Computed values

- RaPb$_3$Br$_8$ (space group No. 221): r2SCAN+rVV10 highest pure quadrupole resonance frequency of bromine 33.0 MHz
- Ba3Fe3TaSi2O14 (space group P321), temperature: 300: Boltzmann equation in PET-OMat, on a structure that the potential relaxed and DFT didn't (remark: without scattering by spins) average κ$_L$ at room temperature (MLIP, BTE) 1.62 W m-1 K-1, BTE-calculated κ$_{latt}$ in the direction of easiest heat flow at room temperature (ML interatomic potential) 2.23 W m-1 K-1, min. principal κ$_L$ (300 K, BTE, MLIP) 1.32 W m-1 K-1, κ$_L$,max/κ$_L$,min at room temperature (MLIP, BTE) 1.69, orientation-averaged phonon thermal conductivity at room temperature excluding phonon-isotope scattering (BTE with MLIP force constants) 1.63 W m-1 K-1, κ$_L$ along a at room temperature (MLIP, BTE) 1.32 W m-1 K-1
- Cu2CoTeO6 (space group C2/c): r2SCAN+U volume magnetization μ$_{0M}$ 0.10 T, spin polarization at the Fermi level 100 %
- Sr$_3$GeO$_5$ (space group No. 130): r2SCAN F$_{vib}$(50 K) 54 meV atom⁻¹, F$_{vib}$(100 K) 52 meV atom⁻¹, F$_{vib}$(200 K) 38 meV atom⁻¹, F$_{vib}$(298 K) 17 meV atom⁻¹, F$_{vib}$(600 K) -89 meV atom⁻¹, F$_{vib}$(1000 K) -286 meV atom⁻¹
- BaGa$_2$GeS$_6$ (space group No. 1), NSP calculation: HSE06 theoretical band gap 3.55 eV [lab value: BaGa2GeS6 (trigonal, R3): band gap 3.26 eV]
- (010) ZnGeN$_2$ surface (space group No. 14), terminated by ZnGeN$_2$ over ZnGeN$_2$, from the bulk band edges: HSE06 VBM depth below vacuum 6.62 eV
- Cu$_2$AuSn$_4$ (space group No. 166): r2SCAN imaginary part of the dielectric constant due to interband transitions at 3 eV 8.2, imaginary part of the dielectric constant due to interband transitions at 5 eV 4.7
- LiNi$_2$P$_2$ (space group No. 139): r2SCAN 3d-projected local density of states at the Fermi level per eV per nickel atom 0.69, 3p-projected local density of states at the Fermi level per eV per phosphorus atom 0.39
- Ba2Au (space group C2/m): r2SCAN+rVV10 volume magnetization μ$_{0M}$ 0.009 T, spin polarization at the Fermi level -9 %
- Ti$_3$CoPt (space group No. 11): r2SCAN minimum Ti–Co interatomic distance 2.42 Å, minimum Ti–Pt interatomic distance 2.63 Å
- Zn$_2$GeS$_4$ (space group No. 121), valence-band holes: r2SCAN + spin-orbit coupling S at carrier concentration 1e+18 cm⁻³ and T = 600 K 777 μV K⁻¹, S at carrier concentration 1e+19 cm⁻³ and T = 600 K 578 μV K⁻¹, S at carrier concentration 1e+20 cm⁻³ and T = 600 K 381 μV K⁻¹, S at carrier concentration 1e+21 cm⁻³ and T = 600 K 193 μV K⁻¹
- Ti$_2$TaMoGeSi (space group No. 6): r2SCAN average DOS within approximately ±0.4 eV of the Fermi level 0.658 states/eV per atom
- Sc2AlN3 (space group Immm), at 10 GPa: PBEsol lowest zone-center optical phonon frequency (negative if imaginary) 193.8 cm^-1, mean phonon thermal conductivity κ$_{ph}$ at a temperature of 300 K 23.00 W m-1 K-1, direction-averaged lattice contribution to the thermal conductivity at room temperature with every element isotopically pure 23.01 W m-1 K-1
- Ac$_2$Sn$_2$O$_7$ (space group No. 227): r2SCAN Pugh ratio (K/G) 2.12, longitudinal sound velocity 5.70 km s⁻¹, transverse acoustic velocity 3.06 km s⁻¹, mean acoustic wave velocity 3.42 km s⁻¹, Θ$_D$ 414 K, amorphous limit of the lattice thermal conductivity 1.1 W m-1 K-1
- Sr$_2$Ca$_2$Zn$_3$ (space group No. 166): r2SCAN ΔH$_f$ -0.14 eV per atom
- beta-ErH2 (space group Fm-3m): r2SCAN (remark: 4f levels left out) theoretical band gap 0.00 eV
- La$_2$YPt$_2$AgIn$_3$ (space group No. 38): r2SCAN n(In 5p) per atom summed over filled states 2.2, barycentre of the filled part of the In 5p band referenced to the Fermi energy -2.34 eV
- UAuAs$_2$ (space group No. 129): PET-OMat-S (machine-learned potential) G$_H$ 18.68 GPa, VRH Young's modulus 52.64 GPa, single-crystal elastic constant C11 137.7 GPa, single-crystal elastic constant C12 104.6 GPa, single-crystal elastic constant C13 64.53 GPa, single-crystal elastic constant C33 130.7 GPa
- Ga$_3$P$_2$Sb (space group No. 8): r2SCAN cell volume per atom 22.9 Å^3/atom
- AgIn (space group No. 187): r2SCAN reflectance (λ = 450 nm) 82 %, reflectance (λ = 550 nm) 79 %, reflectance (λ = 633 nm) 79 %, reflectance (λ = 650 nm) 79 %
- GaSnO(BO3) (space group Pnma): r2SCAN effective mass of electrons along the crystallographic b axis 0.47 m0, electron effective mass along the c axis 0.88 m0, electron effective mass m$_e$* along the a direction 3.4 m0
- Sb2SeS2 (space group R-3m): r2SCAN + spin-orbit coupling (remark: The undoped crystal's own electrons and holes change the coefficient by 10 μV/K or more up to 10¹⁸ per cm³ at 600 K and up to 10¹⁹ at 900 K, and the second set's often at heavier doping and lower temperature too. Those values, of which some even have their sign reversed, hang on the gap, and on giving electrons and holes the same relaxation time. r2SCAN usually makes a gap too narrow. HSE06 gives these bands a gap of 0.76 eV) intrinsic carrier concentration n$_i$ at room temperature 3.6e+14 per cm³, intrinsic carrier concentration n$_i$ at T = 600 K 2.9e+17 per cm³, intrinsic carrier concentration n$_i$ at T = 900 K 3.8e+18 per cm³
- Mg$_8$B$_5$N$_{10}$I (space group No. 74), vacant I site, in the growth regime where the defect forms most readily: r2SCAN with HSE06 band edges ΔH$_f$ (E$_F$ = E$_{VBM}$ + E$_g$/2) 0.90 eV
- K$_2$Mg(H$_2$P$_2$O$_7$)$_2$·2H$_2$O (space group No. 2): r2SCAN shear modulus of elasticity 13.7 GPa, tensile modulus 34.6 GPa, Poisson's ratio ν 0.26, calculated density 2.28 g/cm3, K 22.8 GPa, elastic anisotropy (universal index) 1.8 [lab value: KMg0.5(H2P2O7)(H2O) (alloy, triclinic, P-1): density 2.257 g/cm³ (X-ray density)]
- TlSbTeSe (space group No. 160): r2SCAN+rVV10 minimum Sb–Se interatomic distance 2.95 Å, minimum Sb–Te interatomic distance 3.03 Å, minimum Tl–Se interatomic distance 3.14 Å
- Ru$_5$Ir (space group No. 8): r2SCAN density of states at the Fermi level with spin-orbit coupling 0.76 per eV per atom, cohesive energy E$_c$ including the spin-orbit interaction 6.18 eV per atom
- D019 Fe$_3$Ga, (0001)-plane biaxial strain: -1.5%: PBEsol cell volume per atom 11.3 Å^3/atom [lab value: unstrained Fe3Ga (Pm-3m): volume 12.45 Å³/atom (diffraction)]
- monoclinic samarium metaborate (space group C2/c, no. 15): r2SCAN shifted to the HSE06 gap (remark: 4f levels left out) energy at which direct absorption first reaches 1 per micrometre 7.68 eV, theoretical offset of the absorption onset above the band gap 0.22 eV, energy at which direct absorption first reaches 10 per micrometre 8.30 eV, direct-transition absorption coefficient α(589 nm) 0.00 per μm, ideal PCE at 0.5 μm absorber thickness (direct transitions only) 0.0 %
- LiGaRh$_4$O$_8$ (space group No. 216): r2SCAN + spin-orbit coupling (remark: The undoped crystal's own electrons and holes change the coefficient by 10 μV/K or more up to 10¹⁹ per cm³ at 900 K, and the second set's often at heavier doping and lower temperature too. Those values, of which some even have their sign reversed, hang on the gap, and on giving electrons and holes the same relaxation time. r2SCAN usually makes a gap too narrow. HSE06 gives these bands a gap of 2.67 eV; The holes are so heavy that they may hop rather than move in bands, which the calculation assumes) undoped electrical conductivity over relaxation time at 900 K 0.021 ×10¹⁸ per Ω m s
- (100) Ga$_3$NP$_2$ surface (space group No. 119), 7.3 Å slab: HSEsol VBM depth below vacuum 5.51 eV
- Mg2GaAl (space group C2/m): r2SCAN imaginary part of the dielectric constant due to interband transitions at 0.5 eV 86, imaginary part of the dielectric constant due to interband transitions at 0.75 eV 39, imaginary part of the dielectric constant due to interband transitions at 1 eV 23, imaginary part of the dielectric constant due to interband transitions at 1.25 eV 33, imaginary part of the dielectric constant due to interband transitions at 1.5 eV 29, imaginary part of the dielectric constant due to interband transitions at 2 eV 32
- Bi3InTa12O36 (space group Cm): r2SCANh theoretical band gap 4.18 eV